Calculated properties

When HfTi₂SiO₈ (space group Cmm2, No. 35) (pressure: 1.5 GPa) is calculated with DFT-PBEsol, the lowest optical phonon at the zone centre (negative if imaginary) is -147.6 cm⁻¹.

We ran DFT-r2SCAN on FeIr₅Al₄ (space group P4/mmm, No. 123) and found that its calculated band gap is 0.00 eV.

When La₂SiO₅ (space group C2/c, No. 15) (T/K = 300) is calculated with DFT-r2SCAN, the lattice thermal conductivity is 1.8 W/(m K), the isotopically pure lattice thermal conductivity is 1.8 W/(m K), the lattice thermal conductivity in 100 nm grains is 1.5 W/(m K), the lattice thermal diffusivity is 0.89 mm²/s, the isochoric heat capacity is 2.02 MJ/(m³ K) and the heat capacity weighted anharmonic linewidth percent of frequency is 2.7.

When LaCr₃(BO₃)₄ (space group R32, No. 155) is calculated with r²SCAN+U, the magnetisation is 0.52 T.

We ran r²SCAN+rVV10 on TaW₄Cr₄ (space group I4/mmm, No. 139) (pressure: 9 GPa) and found that its volume is 13.7 Å³ per atom.

When SrYAl3O7 (space group Cmm2) is calculated with DFT-r2SCAN (remark: signs depend on the cell's orientation), the Pockels coefficient (r33) is 0.69 pm/V, the Pockels coefficient (r13) is 0.46 pm/V, the Pockels coefficient (r51) is 0.22 pm/V, the Pockels coefficient (r23) is 0.18 pm/V and the Pockels coefficient (r42) is -0.17 pm/V.

We ran r²SCAN+rVV10 on FrAgNpSe₃ (space group Cmcm, No. 63) and found that its distance to the next valence band of its spin is 0.01 eV.

We ran DFT-r2SCAN on Ho2ReC2 (space group Pnma) and found that its absorption of a small sphere in water (400 to 700 nm) is 15 μm²/μm³ and its absorption of a small sphere in water (700 to 1350 nm) is 6.6 μm²/μm³.

When V on N-terminated diamond(110) is calculated with DFT-r2SCAN, the interface energy is 2.22 J/m².

When AgV₂O₆ (space group C2/c, No. 15) is calculated with DFT-r2SCAN, the energy above hull is 59 meV/atom, the cohesive energy is 5.19 eV/atom and the density is 3.79 g/cm³.

We ran DFT-r2SCAN on MoFe3 (space group Fm-3m) and found that its electrons per atom (filled shells, Mo 4d) is 5.4, its band centre from the Fermi level (filled shells, Mo 4d) is -2.88 eV, its electrons per atom (filled shells, Fe 3d) is 6.7 and its band centre from the Fermi level (filled shells, Fe 3d) is -2.57 eV.

When Mg2Zn3Ga2 (space group C2/m) is calculated with DFT-r2SCAN, the width of hyperbolic range is 0.00 eV and the mean interband ε2 from 800 to 2500 nm is 47.

We ran DFT-r2SCAN on MnFeCo₁₄ (space group Cmmm, No. 65) and found that its plasma frequency is 7.03 eV, its rms Fermi velocity is 5.06 ×10⁵ m/s, its resistivity times mean free path is 6.58 ×10⁻¹⁶ Ω m², its lowest plasma frequency is 6.53 eV, its highest plasma frequency is 7.39 eV and its resistivity times mean free path along best axis is 5.48 ×10⁻¹⁶ Ω m².

We ran r²SCAN+rVV10 on HfS₂ (space group R3̄m, No. 166) and found that its energy above hull is 7 meV/atom, its cohesive energy is 6.08 eV/atom, its density is 5.87 g/cm³ and its formation energy with spin-orbit coupling is -1.796 eV/atom. Experiment gives HfS2 (P-3m1) a density of 6.03 g/cm³.

We ran DFT-r2SCAN on Hf₃VIn₂C₂ (space group P3m1, No. 156) (remark: metallic, and in good metals electrons carry most of the heat) and found that its bulk over shear modulus is 1.33, its longitudinal sound speed is 5.00 km/s, its transverse sound speed is 3.06 km/s, its mean sound speed is 3.38 km/s, its Debye temperature is 394 K and its minimum lattice thermal conductivity is 0.95 W/(m K).

We ran DFT-r2SCAN on NiAs-type BaO (space group P63/mmc) (-1% biaxial strain in the (10-10) plane) and found that its lowest optical phonon at the zone centre (negative if imaginary) is 81.93 cm⁻¹, its mean lattice thermal conductivity at 300 K is 5.058 W/(m K), its lattice thermal conductivity across the c axis at 300 K is 4.791 W/(m K), its lattice thermal conductivity along the c axis at 300 K is 5.593 W/(m K) and its mean lattice thermal conductivity at 300 K with a single isotope of each element is 5.072 W/(m K). Experiment gives unstrained BaO (Fm-3m) a thermal conductivity of 3 W/(m K) (300 K, experimental value quoted from Landolt-Börnstein) and a thermal conductivity of 3 W/(m K) (ceramic, 298 K).

When largely disordered TlZn on amorphous ZrO2 with 7 O/nm² between them is calculated with DFT-r2SCAN (remark: a learned potential made the glass; this method failed its lab check), the effective work function is 4.786 eV.

We ran DFT-r2SCAN on A15 Nb₃Pt(321) (space group Pm3̄n, No. 223) and found that its surface energy is 2.58 J/m².

We ran r²SCAN with spin–orbit coupling on NiPd₄ (space group I4/mmm, No. 139) and found that its orbital moments (spins along c, Ni) is 0.071 μB and its orbital moments (spins along a, Ni) is 0.067 μB.

When TiWO4 (space group P2/m) is calculated with r²SCAN+U, the elastic constant (C44) is 96.2 GPa, the elastic constant (C55) is 249 GPa, the elastic constant (C66) is 103 GPa, the elastic constant (C15) is 4.2 GPa, the elastic constant (C25) is -14.4 GPa and the elastic constant (C35) is 6.2 GPa.

We ran DFT-r2SCAN on LaAuO₃(101) (space group Pbcm, No. 57) and found that its surface energy is 0.97 J/m².

We ran DFT-r2SCAN on La₂Pt₄AlSn₃ (space group P4̄m2, No. 115) and found that its mean Bader basin volume (La) is 22.5 Å³, its mean Bader basin volume (Pt) is 26.9 Å³, its mean Bader basin volume (Al) is 9.0 Å³ and its mean Bader basin volume (Sn) is 19.4 Å³.

When HfTiBi₄ (space group I422, No. 97) is calculated with r²SCAN+rVV10, the elastic constant (C11) is 155 GPa, the elastic constant (C12) is 37.8 GPa, the elastic constant (C13) is 57.9 GPa, the elastic constant (C33) is 130 GPa, the elastic constant (C44) is 25.8 GPa and the elastic constant (C66) is 48.3 GPa.

We ran DFT-PBEsol on VGaF6 (space group R-3) (+0.75% biaxial strain in the (0001) plane) and found that its lowest optical phonon at the zone centre (negative if imaginary) is 114.5 cm⁻¹.